Calculated properties

| crystal | space group | case | functional | remark | result | expt. |
|---|---|---|---|---|---|---|
| IrSnAs | P2_1/c | - | r²SCAN | - | computed band gap with spin-orbit coupling 0.00 eV | - |
| α-Bi2SeO5 | Aem2 | - | rVV10 | - | volume 16.4 Å³/atom | volume = 15.91 Å³/atom (293 K, diffraction) |
| C7H3F2As | P2_1/m | 2 GPa | TASK | - | computed smallest direct gap 2.858 eV | - |
| Mg3Ta6O11 | P-3m1 | - | r2SCAN+SOC | The undoped crystal's own electrons and holes change the coefficient by 10 μV/K or more up to 10¹⁹ per cm³ at 600 K and up to 10²⁰ at 900 K, and the second set's often at heavier doping and lower temperature too. Those values, of which some even have their sign reversed, hang on the gap, and on giving electrons and holes the same relaxation time. r2SCAN usually makes a gap too narrow. HSE06 gives these bands a gap of 1.17 eV | undoped Seebeck coefficient with scattering by density of states (300 K) 395 μV/K; undoped Seebeck coefficient with scattering by density of states (600 K) 122 μV/K; undoped Seebeck coefficient with scattering by density of states (900 K) 15 μV/K | - |
| FeNi(101) on Mg4Ta2O9(0001) | - | - | r2SCAN+rVV10 with HSE06 band edges | this method failed a lab check: a barrier's change between two metals on one substrate | electron barrier 2.01 eV; hole barrier 3.87 eV | - |
| zirconium orthogermanate | I4_1/amd | - | LDA | doubtful: it includes the strain energy of another functional's geometry | formation energy -2.91 eV/atom | - |
| Sr3ZnRu2O9 | P2_1/c | - | r²SCAN | - | electron density of states mass 8.7 m_e; effective density of conduction states at 300 K 6.5e+20 per cm³; distance to the next conduction band of its spin 0.00 eV; hole mass 5.0 m_e; hole density of states mass 8.0 m_e; effective density of valence states at 300 K 5.7e+20 per cm³ | - |
| C20H10F2N2O2 | P-1 | hydrogen vacancy defect (Vac_H), 2i site at (0.11, 0.28, 0.38) | r2SCAN+rVV10 with HSE06 band edges | further charges may be stable | transition level above valence band (0/-1) 2.89 eV; transition level below conduction band (0/-1) 0.86 eV | - |
| P63mc ZnS(10-10) [4H polytype] on C2221 Y3TaO7(110) | - | - | r2SCAN+rVV10 | - | work of separation 0.990 J/m²; shortest distance across 1.94 Å; interface dipole 1.15 eV | - |
| Sc2Rh4Pd2B | I4/mmm | - | r²SCAN | - | density of states within about 0.2 eV of the Fermi level 0.841 states/eV per atom | - |
| SrCuAs | P6_3/mmc | strontium antisite on the copper site (Sr_Cu), at the chemical potential limit most favorable to the defect | r2SCAN with HSE06 band edges | - | formation energy with Fermi level at valence band top (charge +1) 2.67 eV; formation energy with Fermi level at valence band top (charge 0) 3.18 eV | - |
| BaPdCr2O8 | P-3 | - | r2SCAN and HSE06 | - | static dielectric constant 9.5 | - |